Task: estimate the HSEsol result for tetragonal Ti4CoCu8Al3 (P4/mmm) (under 8 GPa pressure) (remark: doubtful: the cell isn't fully relaxed).
Answer: cell volume per atom 12.6 Å³/atom

Task: estimate the r2SCAN meta-GGA result for L10 PtZn.
Answer: high-energy cut-off of the phonon spectrum 27 meV

Q: What does r2SCAN+rVV10 with HSE06 band edges give for nitrogen at the tellurium position in chalcopyrite CuGaTe2 (in the growth environment that most promotes this defect)?
A: The E_f(q = 0, EF = E_VBM) is 2.67 eV and the E_f(q = -1, EF = E_VBM) is 2.69 eV.

Task: estimate the r2SCAN meta-GGA result for monoclinic La4RuPd (C2/c).
Answer: Pd 4d electron count per atom (filled states) 9.2 and Pd 4d-band center vs. EF (occupied states) -3.69 eV

Task: estimate the PBEsol+DMFT result for orthorhombic BaSrNb2O6 (Imm2) (using the BaSrTi2O6 cell parameters).
Answer: maximum PM-phase persistent d-shell moment 0.140 μB, largest instantaneous d-shell magnetic moment 1.480 μB and quasiparticle mass enhancement 1.179

Q: What does HSE06+SOC give for holes in trigonal Bi4GeTe7 (P-3m1)?
A: The Seebeck coefficient S at T = 900 K and doping concentration 1e+20 cm⁻³ is 160 μV K⁻¹.

Task: estimate the PET-OMat-S (machine-learned potential) result for tetragonal Ru2CoPt4Ag (P4/mmm).
Answer: lowest zone-centre optic mode frequency (negative when imaginary) 78.61 cm^-1

Task: estimate the r2SCAN meta-GGA result for a (11-20) slab of wurtzite CuH (outermost layer CuH, subsurface CuH).
Answer: surface energy 0.52 J/m^2

Task: estimate the HSE06 hybrid DFT result for tetragonal Zr25O30SeS19 (I4).
Answer: calculated Eg^SOC 1.81 eV, ρ 5.84 g/cm³ and E_hull (compound itself excluded from the hull) 35 meV atom⁻¹

Task: estimate the r2SCAN with HSE06 band edges result for NbZn3/Ge(111) (remark: this method failed its lab check).
Answer: Schottky barrier height for electrons 0.68 eV and Schottky barrier height for holes -0.03 eV

Q: What does r2SCAN meta-GGA give for Ba2PtZrO6 (Fm-3m)?
A: The static dielectric constant ε0 is 19.7.

Q: What does HSE06 hybrid DFT give for monoclinic C2H4N4 (Cc)?
A: The calculated Eg is 6.77 eV.

Task: estimate the HSE06 hybrid DFT result for sulfur at the oxygen position in glassy O63.64La18.18Hf18.18 (site average) (remark: this method missed its lab check; a learned potential made the glass).
Answer: vertical transition level (+1 → 0) relative to the valence band maximum 2.97 eV, vertical transition level (+1 → 0), depth below the conduction band minimum 2.36 eV, vertical transition level (0 → +1) relative to the valence band maximum 0.32 eV, vertical transition level (0 → +1), depth below the conduction band minimum 5.02 eV, vertical transition level (-1 → 0) relative to the valence band maximum 4.00 eV and vertical transition level (-1 → 0), depth below the conduction band minimum 1.35 eV

Task: estimate the r2SCAN+rVV10 result for rhombohedral Sn3TeSe8 (R-3m) (600 K).
Answer: lattice component of thermal conductivity (κl) 2.2 W m-1 K-1, κL (isotopically pure) 2.2 W m-1 K-1, lattice thermal conductivity of a polycrystal with 100 nm grains 1.7 W m-1 K-1, thermal diffusivity due to phonons 1.4 mm²/s, isochoric heat capacity Cv 1.52 MJ/(m³ K) and heat-capacity-weighted mean anharmonic linewidth relative to frequency (%) 4.3

Q: What does r2SCAN+rVV10 shifted to the HSE06 gap give for tetragonal Ba2ThS6 (P42/nmc)?
A: The calculated energy difference ΔE (absorption onset minus band gap) is 0.37 eV, the optical absorption edge at 10 μm⁻¹ (direct transitions only) is 3.89 eV, the coefficient of direct absorption for 589 nm light is 0.00 per μm and the ideal solar cell efficiency η (thickness L = 0.5 μm, direct absorption) is 6.7 %.

Q: What does rVV10 give for C14H10N4 (P-1)?
A: The cell volume per atom is 9.4 Å³/atom.
In the lab, it shows a volume of 9.92 Å³/atom (296 K, diffraction).

Q: What does HSE06 hybrid DFT give for CuTlSe2 (I-42d) (remark: doubtful: it includes the strain energy of another functional's geometry)?
A: The formation energy from the elements is -0.32 eV/atom.
As measured, CuTlSe2 (I-42d) has a formation enthalpy of -97.91 kJ/mol (298 K, EMF).

Task: estimate the r2SCAN meta-GGA result for alpha-cristobalite SiO2 (P41212).
Answer: F_vib(50 K) 105 meV atom⁻¹, F_vib(100 K) 104 meV atom⁻¹, F_vib(200 K) 97 meV atom⁻¹, F_vib(298 K) 85 meV atom⁻¹, F_vib(600 K) 19 meV atom⁻¹ and F_vib(1000 K) -117 meV atom⁻¹

Task: estimate the r2SCAN meta-GGA result for orthorhombic La5CoIn2 (Pbam).
Answer: mean Bader atomic volume of lanthanum 28.3 Å3, mean Bader atomic volume of cobalt 29.2 Å3 and mean Bader atomic volume of indium 41.2 Å3

Task: estimate the r2SCAN+rVV10 result for monoclinic BiB2Se6 (P2/c).
Answer: net spin moment 0.00 Bohr magnetons per atom

Q: What does r2SCAN meta-GGA give for Li4InOsO6 (C2)?
A: The electron effective mass along b is 3.5 m₀, the electron effective mass along a direction 16° from [001] is 5.9 m₀ and the mn* at 16° to the bc-plane normal is 12 m₀.

Task: estimate the the Bethe-Salpeter equation for an X-ray absorption spectrum (on r2SCAN's bands) result for monoclinic Ca2(O2)F2 (P21/m).
Answer: σ_abs at the first O K-edge XAS peak (BSE) 5.32 Mb

Q: What does r2SCAN meta-GGA give for Cr3GaC (Pm-3m)?
A: The cell volume per atom is 12.3 Å³/atom.

Task: estimate the r2SCAN+SOC result for electron carriers in orthorhombic Sr3Al2Sn2 (Immm) (remark: The undoped crystal's own electrons and holes change the coefficient by 10 μV/K or more up to 10²¹ per cm³ at 300 K, up to 10²¹ at 600 K and up to 10²¹ at 900 K, and the second set's often at heavier doping and lower temperature too. Those values hang on the overlap, and on giving electrons and holes the same relaxation time. r2SCAN can close a real gap. HSE06 gives these bands no gap).
Answer: Seebeck coefficient S at T = 600 K and doping concentration 1e+18 cm⁻³ -6 μV K⁻¹, Seebeck coefficient S at T = 600 K and doping concentration 1e+19 cm⁻³ -6 μV K⁻¹, Seebeck coefficient S at T = 600 K and doping concentration 1e+20 cm⁻³ -5 μV K⁻¹ and Seebeck coefficient S at T = 600 K and doping concentration 1e+21 cm⁻³ -3 μV K⁻¹

Task: estimate the vdW-DF2 result for monoclinic LaZnAl (C2/m).
Answer: DOS within ~0.2 eV of EF 0.738 states/eV per atom

Task: estimate the HSE06 hybrid DFT result for triclinic C18H28Cl2F10P2Pd (P-1).
Answer: calculated Eg 3.92 eV

Q: What does r2SCAN+U give for monoclinic NiVO4 (C2/m)?
A: The volume magnetization μ0M is 0.17 T and the spin polarisation at the Fermi level is 100 %.

Q: What does HSE06 hybrid DFT give for Al on Ti's site in Ba3TiS5 (I4/mcm) (remark: further charges may be stable)?
A: The acceptor ionization energy (0/-) is 0.03 eV and the (0/-) CTL below the CBM is 2.17 eV.

Q: What does r2SCAN meta-GGA give for monoclinic MgPd2Ag6 (C2/m)?
A: The Re εr at 633 nm wavelength is -9.6 and the imaginary part of the relative permittivity at 633 nm is 6.3.

Q: What does r2SCAN meta-GGA give for monoclinic LiPr2(CN2)2F3 (C2/c)?
A: The root mean square displacement (RMSD) of Li along the crystallographic a axis at 298 K is 0.155 Å, the root-mean-square displacement of lithium atoms along b at 298 K is 0.149 Å, the rms displacement of Li along c at 298 K is 0.209 Å, the root mean square displacement (RMSD) of Pr along the crystallographic a axis at 298 K is 0.072 Å, the root-mean-square displacement of praseodymium atoms along b at 298 K is 0.071 Å and the rms displacement of Pr along c at 298 K is 0.073 Å.

Task: estimate the r2SCAN+D3(BJ) result for hexagonal V2CO (P63/mmc) ([0001], [1-100] shear strain component = +3.6%).
Answer: DOS within ~0.2 eV of EF 0.553 states/eV per atom, energy difference ΔE with respect to the unstrained lattice 3.980 meV atom⁻¹ and shear stress τ 3.875 GPa

Task: estimate the r2SCAN+U+rVV10 result for monoclinic Ni(NH3)2C2O4 (C2/c).
Answer: hull distance 37 meV atom⁻¹ and ρ 2.03 g/cm³